| Compound | Space group | System | Theory | Remark | Result | experimental value |
|---|---|---|---|---|---|---|
| MnP-type platinum monogermanide | #62 | - | r2SCAN+D4 | - | E$_{f}$ -0.48 eV atom⁻¹ | formation enthalpy = -90.79 kJ/mol (direct synthesis calorimetry) |
| delafossite silver gallium oxide | #166 | +1% [11$\bar{2}$0] uniaxial strain | PBEsol | - | lowest zone-centre optic mode frequency (negative when imaginary) 84.29 cm^-1 | - |
| KOH·4H$_{2}$O | #14 | - | r2SCAN+rVV10 | without LO-TO splitting | highest-frequency Γ mode without LO–TO splitting 3679 cm^-1 | - |
| UNi$_{8}$ | #139 | - | r2SCAN, with independent particles | - | imaginary refractive index k of the film at 193 nm 2.30; n$_{film}$(193 nm) 1.34; absorber thickness for OD = 3 at λ = 193 nm 48 nm | - |
| MgIn$_{2}$Ga$_{4}$ | #65 | - | r2SCAN | - | In 5s contribution to N(E$_{F}$) in states per eV per In atom 0.098; In 5p contribution to N(E$_{F}$) in states per eV per In atom 0.27; Ga 4s contribution to N(E$_{F}$) in states per eV per Ga atom 0.11; Ga 4p contribution to N(E$_{F}$) in states per eV per Ga atom 0.29 | - |
| Al2TiCl8 | P21/c | - | r2SCAN+U+rVV10 | - | bulk modulus K 12 GPa | - |
| KUSiO5 | C2/c | - | r2SCAN+U shifted to the HSE06 gap | - | long-wavelength refractive index 1.81; electronic dielectric constant 3.29; RI at 589 nm 1.85; long-wavelength Δn 0.091; birefringence at 589 nm 0.097; ν$_{d}$ 33 | - |
| W2ReS3Se3 | Cm, no. 8 | atomically thin sheet, 2 layers | MS-B86bl | - | density of electronic states g(E) within roughly 0.2 eV on either side of the Fermi level 0.497 states/eV per atom | - |
| Ti6CoIn2 | P-62m | - | r2SCAN | - | Young's modulus E 106 GPa; ν 0.34; density 6.02 g cm⁻³; bulk modulus (K) 109 GPa | - |
| ScSbSe$_{3}$ | #11 | -2% [100] uniaxial strain | HSE06+D3(BJ) | - | theoretical smallest valence-to-conduction band gap at the same k-point 1.351 eV; E$_{strained}$ − E$_{unstrained}$ 2.423 meV per atom; uniaxial stress (tension positive) -1.543 GPa | - |
| Rh$_{3}$Sb$_{2}$Te$_{2}$ | #14 | - | r2SCAN | - | theoretical energy gap including spin-orbit interaction 0.00 eV | - |
| LaZrSbO$_{6}$ | #163 | - | r2SCAN | - | m*$_{DOS}$ (electrons) 1.2 m_0; conduction-band effective DOS at 300 K 3.2e+19 per cm³; energy of the next conduction band above the lowest one 0.00 eV; m$_{h}$ 5.8 m_0; hole density-of-states effective mass 8.6 m_0; 300 K effective density of valence-band states N$_{V}$ 6.3e+20 per cm³ | - |